Calculated properties

When β-cristobalite silica in I-42d, #122 is calculated with r2SCAN0, the calculated smallest direct gap is 8.663 eV. When SiO2 (P42/mnm) is measured, the optical gap is 8.75 eV (single crystal, 290 K, optical absorption threshold).
We ran r2SCAN+U on lead cobalt tungstate in C2/m, #12 and found that its electrons per atom (filled shells, W 5d) is 3.0, its band centre from the valence band top (filled shells, W 5d) is -4.81 eV, its electrons per atom (filled shells, O 2p) is 5.0 and its band centre from the valence band top (filled shells, O 2p) is -2.96 eV.
When Ca₂Ba₂SbAsO in I4mm, #107 is calculated with r2SCAN+rVV10, the hole mass (in the ab plane) is 0.21 m_e and the hole mass (along c) is 2.1 m_e.
When ordered In₀.₂₅Al₀.₇₅Se in P6₃mc, #186 is calculated with LDA, the hole mass (harmonic mean over directions) is 0.375 m_e.
When In₂Y₆N(110) surface in Fm-3m, #225 (terminated by 2 Y over Y₂In₂N) is calculated with r2SCAN, the surface energy is 1.20 J/m².
When AlGaAgMg₂ in P2₁/m, #11 is calculated with r2SCAN, the elastic constant (C46) is 5.5 GPa.
When lithium dihydrogen phosphate in Pna2₁, #33 is calculated with r2SCAN shifted to the HSE06 gap, the onset of direct absorption at 1 per μm is 8.58 eV, the calculated onset above band gap is 1.03 eV, the onset of direct absorption at 10 per μm is 9.34 eV, the direct absorption at 589 nm is 0.00 per μm and the efficiency of an ideal solar cell 0.5 μm thick by direct absorption is 0.0 %.
When C₂₆H₃₆NiO₄P₂ in P-1, #2 is calculated with r2SCAN+rVV10, the nearest neighbours (H–C) is 1.08 Å, the nearest neighbours (C–O) is 1.26 Å, the nearest neighbours (C–C) is 1.39 Å, the nearest neighbours (C–P) is 1.81 Å and the nearest neighbours (Ni–O) is 2.02 Å.
We ran PBEsol on NaLaSeTe in R-3m, #166 and found that its hole mass (harmonic mean over directions) is 1.447 m_e.
When TiGaF₆ in P-1, #2 is calculated with HSE06, the sizes of the largest moments within atomic spheres (Ti) is 0.73 μB.
We ran r2SCAN on Sc₄SnC₂Bi in P-6m2, #187 and found that its plasma frequency is 4.43 eV, its rms Fermi velocity is 5.56 ×10⁵ m/s, its resistivity times mean free path is 18.5 ×10⁻¹⁶ Ω m², its lowest plasma frequency is 1.03 eV, its highest plasma frequency is 5.38 eV and its resistivity times mean free path along best axis is 13.0 ×10⁻¹⁶ Ω m².
We ran r2SCAN+rVV10 on C₁₂H₃₄Gd₂N₂O₂₆P₄ in P-1, #2 and found that its energy above hull is 134 meV/atom, its cohesive energy is 4.64 eV/atom and its density is 2.39 g/cm³.
We ran r2SCAN on Rh₆Ti₂B in Fm-3m, #225 and found that its volume is 13.4 Å³ per atom.
We ran vdW-DF2 on NbZr3C4 in Pmmm and found that its volume is 13.2 Å³ per atom.
We ran EAM (force field) on PtCoNi₆ in P-6m2, #187 and found that its shear modulus (Hill average) is 70.54 GPa, its Young's modulus (Hill average) is 188.1 GPa, its highest zone-centre vibration of the computed cell is 307.1 cm⁻¹, its energy of mixing from Ni3Pt and Ni3Co in the P63/mmc structure is -2.121 meV/atom, its Poisson's ratio (Hill average) is 0.333 and its longitudinal speed of sound in a polycrystal is 4.999 km/s.
When RhCoBa₂O₆ in I4/mmm, #139 is calculated with r2SCAN+U, the bulk modulus is 147 GPa.